{"formula": "SrZnCmRuO6", "sg": "Pc, monoclinic", "xc": "HSE06", "calculated VBM–CBM gap [eV]": 2.58}
{"formula": "perovskite TiYO3", "measured": "bulk modulus 163 GPa (orthorhombic perovskite (GdFeO3 type), 295 K, synchrotron powder XRD in diamond-anvil cell)", "xc": "r²SCAN", "bulk modulus B0 [GPa]": 194}
{"formula": "amorphous Te-Ge-Se (33 at.% Ge and 28 at.% Se, balance Te)", "xc": "r2SCAN+rVV10", "remark": "a learned potential made the glass", "mean Born effective charge of germanium [e]": 2.18, "mean Born effective charge of selenium [e]": -1.70, "mean Born effective charge of tellurium [e]": -0.65}
{"formula": "Al0.375Ga0.625P/GaP on GaP(001)", "xc": "HSE06 + SOC", "band offset CBM(GaP) − CBM(Al0.375Ga0.625P) [eV]": 0.220, "band offset VBM(Al0.375Ga0.625P) − VBM(GaP) [eV]": -0.217, "calculated energy gap of Al0.375Ga0.625P [eV]": 2.215, "calculated energy gap of GaP [eV]": 2.218}
{"formula": "scheelite-type YbLiF4", "case": "temperature: 600 K", "xc": "r²SCAN", "frequency ω at which the normalized cumulative κL reaches 50% [cm^-1]": 46, "frequency ω at which the normalized cumulative κL reaches 90% [cm^-1]": 212}
{"formula": "MnTi(PO4)2", "sg": "P21/m", "xc": "r2SCAN+U", "Mn-site Vzz [×10²¹ V/m²]": -7.44, "(Vxx − Vyy)/Vzz at the Mn site": 0.20, "Mn quadrupolar coupling constant CQ (absolute value) [MHz]": 59.4, "highest ν_NQR(Mn) [MHz]": 17.7, "Ti-site Vzz [×10²¹ V/m²]": 5.68, "(Vxx − Vyy)/Vzz at the Ti site": 0.71}
{"formula": "GaMo2Nb6", "sg": "P-3m1, trigonal", "xc": "r²SCAN", "4d-projected electron count per Nb site in the occupied bands": 4.2, "barycentre of the filled part of the Nb 4d band referenced to the Fermi energy [eV]": -1.98, "4d-projected electron count per Mo site in the occupied bands": 5.3, "barycentre of the filled part of the Mo 4d band referenced to the Fermi energy [eV]": -2.06, "4s-projected electron count per Ga site in the occupied bands": 1.1, "barycentre of the filled part of the Ga 4s band referenced to the Fermi energy [eV]": -7.14}
{"formula": "Sc2S3", "sg": "C2/m, monoclinic", "case": "temperature: 300 K", "xc": "r²SCAN", "phonon thermal conductivity [W/mK]": 5.3, "isotope-pure lattice thermal conductivity (LTC) [W/mK]": 5.3, "lattice thermal conductivity κL for 100 nm grains [W/mK]": 3.6, "phonon thermal diffusivity Dph [mm²/s]": 3.0, "constant-volume heat capacity [MJ/(m³ K)]": 1.74, "heat-capacity-weighted anharmonic phonon linewidth as a percentage of frequency": 1.4}
{"formula": "AgSc2C", "sg": "R-3m, rhombohedral", "xc": "r²SCAN", "bulk modulus B0 [GPa]": 88}
{"formula": "Zn2MgTe3", "sg": "Cc, monoclinic", "case": "Cu_i center", "xc": "r2SCAN+rVV10", "change in total cell magnetisation on addition of one copper atom [μB]": 0.00}
{"formula": "Ca5Bi3F", "sg": "I4/mcm", "case": "Ca vacancy, site 16l at 0.15 0.65 0.14", "xc": "r2SCAN+rVV10 with HSE06 band edges", "remark": "further charges may be stable", "(2-/-) level relative to the valence band maximum [eV]": 0.15, "(2-/-) level's depth below the conduction band minimum [eV]": 0.27}
{"formula": "Bi2Mn2Ba", "sg": "I4/mmm, tetragonal", "xc": "r2SCAN+rVV10 shifted to the HSE06 gap", "zero-frequency electronic refractive index": 3.76, "electronic part of the relative permittivity (εel)": 14.1, "n at 589 nm": 4.54, "optical birefringence (λ → ∞)": 0.288, "birefringence value (Δn) at λ = 589 nm": 0.949, "direct absorption onset at α = 1 μm⁻¹ [eV]": 1.04}
{"formula": "Mo2VC2", "sg": "R-3m, rhombohedral", "xc": "r²SCAN", "calculated VBM–CBM gap [eV]": 0.00}
{"formula": "CrOSe", "sg": "C2/m, monoclinic", "case": "temperature: 600 K", "xc": "r²SCAN", "a-axis lattice thermal conductivity of a single 100 nm grain [W/mK]": 4.0, "κL ∥ b (within one 100 nm grain) [W/mK]": 6.0, "intragrain lattice thermal conductivity along c for a grain size of 100 nm [W/mK]": 6.9}
{"formula": "Ti2Ni3Ir3", "sg": "P4mm", "xc": "r2SCAN+rVV10", "calculated VBM–CBM gap [eV]": 0.00}
{"formula": "ordered AuIn0.5Ga0.5Te2", "sg": "I-42m, tetragonal", "xc": "rSCAN", "remark": "doubtful: it includes the strain energy of another functional's geometry", "ΔHf [eV per atom]": -0.28}
{"formula": "TaNi6In", "sg": "P-6m2", "xc": "PET-OMat-S (machine-learned potential)", "C44 [GPa]": 58.63, "VRH Poisson's ratio": 0.336, "speed of sound (longitudinal, polycrystalline) [km/s]": 5.115, "aggregate shear-wave velocity VS [km/s]": 2.544, "ΘD (elastic) [K]": 365.6}
{"formula": "ZrMg12Sc3", "sg": "P4/mmm, tetragonal", "xc": "r²SCAN", "N(EF) [per eV per atom]": 0.63}
{"formula": "ordered In0.5Al0.5CrO3", "sg": "R3, rhombohedral", "xc": "r2SCAN+U", "volume per atom [Å³/atom]": 10.1}
{"formula": "Nd4S3Br6", "sg": "C2/c, monoclinic", "xc": "HSE06", "remark": "4f levels left out", "calculated minimum vertical gap between the valence and conduction bands [eV]": 3.74}
{"formula": "Au2Ti3", "sg": "I4/mmm, tetragonal", "xc": "GGA-PBEsol", "lowest zone-centre optic mode frequency (negative when imaginary) [cm^-1]": 95.90}
{"formula": "AgMgBa", "sg": "P-62m, hexagonal", "xc": "r²SCAN", "volume per atom [Å³/atom]": 31.2}
{"formula": "Al3H7S", "sg": "P3m1, trigonal", "xc": "r2SCAN+rVV10", "DOS effective mass md* of the conduction band [m0]": 4.5, "300 K effective density of conduction-band states NC [cm^-3]": 2.4e+20, "energy difference between the first and second conduction bands [eV]": 1.42, "hole effective mass [m0]": 2.3, "hole DOS effective mass [m0]": 4.7, "NV (300 K) [cm^-3]": 2.5e+20}
{"formula": "L12 Ni3Ge", "sg": "Pm-3m, cubic", "xc": "r²SCAN", "density of states N(E) averaged over approximately EF ± 0.4 eV [states/eV per atom]": 0.640}